First-principles data

Q: What does r2SCAN+rVV10 with HSE06 band edges give for silicon on the arsenic site in triclinic Ba(AsF6)2 [P1] (site 1a at 0.9 0.67 0.74) (remark: further charges may be stable)?
A: The zero-phonon line (ZPL) for electron capture at q = 0 is 3.67 eV, the reorganisation energy λ for electron capture by a centre of charge 0 is 2.53 eV, the mean energy of the phonons coupled to electron capture by a center of charge 0 is 66 meV, the classical electron capture barrier for charge state 0 is 0.13 eV, the E_em (radiative e⁻ capture, initial charge 0) is 1.14 eV and the PL FWHM (300 K, electron capture, initial charge 0) is 1.04 eV.

Q: What does r2SCAN+rVV10 shifted to the HSE06 gap give for rhombohedral Tl3Ce3HfS8 [R-3m]?
A: The ordinary index n_o at 589 nm (E ⊥ c) is 2.54 and the refractive index for 589 nm light polarised parallel to the c-axis is 2.49.

Task: estimate the DFT (r2SCAN) result for rhombohedral Ti7V6 [R-3m].
Answer: m(V) 0.12 μB

Q: What does r2SCAN+rVV10 give for the cadmium(0001)/tungsten disulfide monolayer junction?
A: The work of adhesion W_adh for rigid separation is 0.451 J m-2, the vertical distance between the monolayer and the surface is 3.223 Å, the contact work function is 3.825 eV and the vacuum level (VL) shift due to the added sheet is 0.336 eV.

Q: What does r2SCAN+U+rVV10 give for tetragonal CaCo2O4 [I4_1/a]?
A: The theoretical density is 4.83 g/cc and the ΔE vs. competing phases is 105 meV atom⁻¹.

Task: estimate the r2SCAN+rVV10 result for PtS2 [P63mc].
Answer: m_e* 0.32 mₑ

Q: What does hybrid DFT (HSE06) give for zinc-blende CdTe?
A: The calculated E_g^dir is 1.49 eV.
In the lab, it shows a band gap of 1.45 eV (298 K).

Q: What does hybrid DFT (HSE06) give for tetragonal Cd2GeO4 [I-42m]?
A: The calculated bandgap energy is 3.07 eV.
Measurements on Cd2GeO4 (Pnma) find a band gap of 3.15 eV (powder, photoelectrolysis spectra).

Task: estimate the isotropic Eliashberg theory in r2SCAN result for tetragonal Mo2Si [I4/mcm] (spin-orbit: if heavy).
Answer: T_c (isotropic Migdal–Eliashberg) 5.1 K

Task: estimate the DFT (r2SCAN) result for Y4Co2InGe4 [C2/m].
Answer: ⟨q_Bader⟩(Y) 1.59 e, ⟨q_Bader⟩(Co) -0.46 e, ⟨q_Bader⟩(In) -0.66 e and ⟨q_Bader⟩(Ge) -1.20 e

Task: estimate the r2SCAN+rVV10 result for the 189Os Mössbauer spectrum of triclinic AgOs2F12 [P-1].
Answer: Os IS (vs. 189Ir source) -0.06 mm/s

Task: estimate the DFT (r2SCAN) result for Zr5Zn3 [Cmmm].
Answer: ΔE_f -0.15 eV per atom

Task: estimate the DFT (r2SCAN) result for tetragonal Bi2CmO4Br [P4/mmm].
Answer: effective mass of holes in the a–b plane 1.4 mₑ

Task: estimate the DFT (r2SCAN) result for monoclinic BiGaZrO5 [C2/c].
Answer: bulk modulus 107 GPa

Task: estimate the r2SCAN+U result for orthorhombic CaMn2O4 [Fddd].
Answer: ΔE_f -2.42 eV per atom

Q: What does DFT (r2SCAN) give for tetragonal LaEuPo2 [P4/mmm] (+0.75% shear strain between [001] and [100])?
A: The lowest zone-centre optic mode frequency (negative when imaginary) is 38.88 cm-1.

Q: What does DFT (r2SCAN) give for orthorhombic NiSbF [Pmmn]?
A: The bulk resistivity times mean free path along the axis where the product is largest is 24.2 ×10⁻¹⁶ Ω m² and the degree of transport spin polarisation is 8 %.

Task: estimate the hybrid DFT (HSE06) result for Sb on Sn's site in Ag2CdSnS4 [Pc] (remark: further charges may be stable).
Answer: transition level ε(+1/−1) measured from the VBM 1.20 eV and transition level ε(+1/−1) measured down from the CBM 0.38 eV

Q: What does r2SCAN+rVV10 give for a (02-21)-oriented rhombohedral AuBi3 surface [R-3m]?
A: The E_surf is 0.60 J m-2.

Task: estimate the PET-OMat-S (machine-learned potential) result for trigonal MoRuIrO6 [P3m1] (+1% biaxial strain in the (0001) plane, other dimensions held).
Answer: lowest zone-centre optic mode frequency (negative when imaginary) 142.5 cm-1

Task: estimate the DFT (r2SCAN) result for monoclinic Ga7AlN8 [Cm] (at 6 GPa).
Answer: hole effective mass (harmonic mean over directions) 0.589 mₑ

Task: estimate the r2SCAN with HSE06 band edges result for gallium on the zinc site in defect chalcopyrite ZnGa2Se4 [I-4].
Answer: no. of unpaired electrons for defect charge +1 0.00, no. of unpaired electrons for defect charge 0 1 and no. of unpaired electrons for defect charge -1 0.00

Q: What does r2SCAN shifted to the HSE06 gap give for tetragonal TbY4N5 [I4/mmm]?
A: The n(0) is 2.95, the optical dielectric constant is 8.67, the refractive index at a wavelength of 589 nm is 2.99, the optical anisotropy Δn in the long-wavelength limit is 0.005, the birefringence at a wavelength of 589 nm is 0.011 and the photon energy at which the direct absorption coefficient reaches 1 μm⁻¹ is 1.38 eV.

Task: estimate the DFT (r2SCAN) result for Hg5Se2Te3 [R3m] (+1.5% uniaxial strain along [1-100], other dimensions held).
Answer: lowest zone-centre optic mode frequency (negative when imaginary) 15.72 cm-1